Crystal, Symmetry, System, Theory, Remark, Result, lab value
RhRuP, "F4̄3m, cubic", -, PBEsol, without LO-TO splitting, highest phonon wavenumber at q = 0 (without LO–TO splitting) 352 cm⁻¹, -
Sn₂Sr₅P₆, "Pbam, orthorhombic", -, r²SCAN+rVV10, -, main component Vzz of the EFG tensor at Sn -7.36 ×10²¹ V/m²; η of the EFG at Sn 0.23, -
double perovskite ReMnCa₂O₆, -, -, r²SCAN+U, -, elastic stiffness C11 215 GPa; elastic stiffness C12 104 GPa; elastic stiffness C13 94.1 GPa; elastic stiffness C22 226 GPa; elastic stiffness C23 102 GPa; elastic stiffness C33 230 GPa, -
SnSe₂/PbI₂ vdW heterojunction, -, -, r²SCAN+rVV10, -, interface binding energy 10.11 meV Å⁻²; d_interlayer 3.579 Å; interface dipole 0.078 eV, -
ZrCs₂Br₄Cl₂, "C2/m, monoclinic", -, r²SCAN+rVV10, -, modulus of the zirconium nuclear quadrupole coupling e²Qq/h 18.2 MHz; Zr NQR frequency ν_NQR (highest line) 5.45 MHz; main component Vzz of the EFG tensor at Br 13.9 ×10²¹ V/m²; η of the EFG at Br 0.24; modulus of the bromine nuclear quadrupole coupling e²Qq/h 103 MHz; Br NQR frequency ν_NQR (highest line) 52.3 MHz, -
Ga₄MnCa, "Pmma, orthorhombic", -, r²SCAN, -, modulus of the manganese nuclear quadrupole coupling e²Qq/h 14.1 MHz; Mn NQR frequency ν_NQR (highest line) 3.85 MHz, -
TaMg₂N₃(010) surface, "Cmc2₁, orthorhombic", -, r²SCAN, -, NH₃ adsorption energy E_ads from the exchange-correlation functional used in this trial -2.12 eV, -
ScTaCo4, F-43m, -, r²SCAN, -, σ_abs/V for a small spherical nanoparticle in water at λ = 400–700 nm 11 μm²/μm³; σ_abs/V for a small spherical nanoparticle in water at λ = 700–1350 nm 3.5 μm²/μm³, -
AlCuZr, "Imma, orthorhombic", -, r²SCAN, -, "relative change in magnetic moment per unit volumetric strain, (dM/M)/(dV/V) 0.74; modulus of hydrostatic compression 127 GPa", -
TiAl₂MgO₆, "R3, rhombohedral", -, PBEsol, -, enthalpy of formation -3.03 eV per atom, -
Cd₂BaLi₂Ge₂, "R3̄m, rhombohedral", -, HSE06 + spin-orbit coupling, -, Seebeck coefficient S of the undoped material at 300 K -13 μV K⁻¹; Seebeck coefficient S of the undoped material at 600 K -19 μV K⁻¹; Seebeck coefficient S of the undoped material at 900 K -18 μV K⁻¹, -
Mn₄Ti₅Mg, "P4/mmm, tetragonal", -, r²SCAN, -, ε2^inter(3 eV) 22; ε2^inter(5 eV) 9.1, -
PtErGe₂, "Immm, orthorhombic", -, r²SCAN, -, elastic stiffness C44 73.3 GPa; elastic stiffness C55 36.2 GPa; elastic stiffness C66 54.4 GPa, -
Au₄Mg₂ScY, "R3̄m, rhombohedral", -, r²SCAN, -, reflectivity (450 nm) 45 %; reflectivity (550 nm) 48 %; reflectivity (633 nm) 68 %; reflectivity (650 nm) 71 %, -
RhK₂CsO₂, "I4/mmm, tetragonal", "+3% biaxial strain parallel to (001), zero out-of-plane strain", vdW-DF-cx, -, highest spin magnetic moment among all atomic sites 1.274 μB, -
Y-211 (CuY₂BaO₅), -, -, HSE06, -, max abs(m) in Cu atomic spheres 0.71 μB, "ordered moment = 0.55 μB (orthorhombic Pnma, for Cu, neutron diffraction)"
NdHg(110) (Pm3̄m) grown on Ca₂Ga₂O₅(010) (Ima2), -, -, r²SCAN+rVV10, -, minimum atom–atom distance between film and substrate 2.34 Å; interface dipole -0.136 eV, -
γ'-MoC, -, -, r²SCAN, -, bulk modulus B0 348 GPa, -
VMg₂O₃, "P3̄m1, trigonal", -, Boltzmann equation in r²SCAN+U, without scattering by spins, "κL,max/κL,min (r2SCAN+U, 300 K) 1.4; lattice thermal conductivity along the least conductive direction at 300 K (r2SCAN+U) 24.99 W m⁻¹ K⁻¹; average lattice thermal conductivity at 300 K from the Boltzmann transport equation with r2SCAN+U 31.06 W m⁻¹ K⁻¹", -
Sc₄BSeS₂, "I4̄m2, tetragonal", -, r²SCAN, -, main component Vzz of the EFG tensor at B -0.57 ×10²¹ V/m²; η of the EFG at B 0.00; modulus of the boron nuclear quadrupole coupling e²Qq/h 0.561 MHz; B NQR frequency ν_NQR (highest line) 0.281 MHz; main component Vzz of the EFG tensor at Se 0.15 ×10²¹ V/m²; η of the EFG at Se 0.00, -
K₂SeBr₆(201) surface, "P4/mnc, tetragonal", "terminated by half a plane of Br, with half a plane of Br, half a plane of K₂Br₂, half a plane of Br, Se, half a plane of Br and K₂Br₂ beneath, from the bulk band edges", r²SCAN+rVV10, -, surface electron affinity 4.73 eV, -
Ba3CaTe4, Cmmm, -1% biaxial strain in the (001) plane, r²SCAN0, -, computed direct band gap 3.107 eV, -
Pt₃Ni₃Fe₂, "Pmmm, orthorhombic", -, r²SCAN, -, saturation magnetisation μ_0M_s 1.17 T; P(EF) -59 %, -
Mg2ZnTe3, Cc, "(010) surface, 13.4 Å film", HSEsol, -, surface ionization potential (IP) 6.23 eV, -
GaB2N2P, P3m1, on the lattice of AlB2N2P, rVV10, doubtful, electronic DOS in a window of about ±0.4 eV centered on the Fermi energy 0.108 states/eV per atom, -
RaMg(CO3)2, R-3m, -, r²SCAN, -, atomic volume 12.6 Å³/atom, -
MoN(101̄0) (P6₃mc) grown on CaMg₂Bi₂(0001) (P3̄m1), -, -, r²SCAN+rVV10, -, minimum atom–atom distance between film and substrate 2.03 Å, -
Cr₂NiO₄, "Ima2, orthorhombic", for T = 300 K, r²SCAN+U, -, a-axis phonon thermal conductivity κph 14 W m⁻¹ K⁻¹; lattice thermal conductivity along [010] 12 W m⁻¹ K⁻¹; c-axis lattice thermal conductivity 19 W m⁻¹ K⁻¹, -
Sr2AgAu4Si3, P-4m2, -, r²SCAN, -, main component Vzz of the EFG tensor at Sr 1.30 ×10²¹ V/m²; η of the EFG at Sr 0.86; modulus of the strontium nuclear quadrupole coupling e²Qq/h 9.57 MHz; Sr NQR frequency ν_NQR (highest line) 1.49 MHz; main component Vzz of the EFG tensor at Ag 7.44 ×10²¹ V/m²; η of the EFG at Ag 0.00, -
SiSn, "P3̄m1, trigonal", -2% uniaxial deformation along [112̄0], CHGNet 0.3.0 (machine-learned potential), -, atomic volume 27.5 Å³/atom, -
Sn₂Ga₂Ag₅, "P1̄, triclinic", -, r²SCAN, -, minimum silver–gallium bond distance d_min 2.65 Å; minimum gallium–tin bond distance d_min 2.89 Å, -
Ni₂YSi, "P6₃/mmc, hexagonal", -, r²SCAN, -, density of states at the Fermi level 0.59 per eV per atom, -